Computed values

Crystal & Space group & Case & Method & Volume [Å³ per atom] & measured \\
\hline
zinc-blende GaAs & F-43m & +1.2% uniaxial strain along [111] & r2SCAN & 22.9 & unstrained GaAs (F-43m): volume = 22.59 Å³/atom (diffraction) \\
PrB6 & Pm-3m & - & vdW-DF3-opt2 & 10.1 & volume = 10.00 Å³/atom (diffraction) \\
C7H3IN4 & P21 & at 1.5 GPa & r2SCAN+D3(BJ) & 12.0 & C7H3IN4 (P21) at ambient pressure: volume = 13.22 Å³/atom (100 K, diffraction) \\
columbite-type zinc metavanadate & - & - & r2SCAN+U & 10.0 & ZnV2O6 (C2): volume = 11.07 Å³/atom (diffraction) \\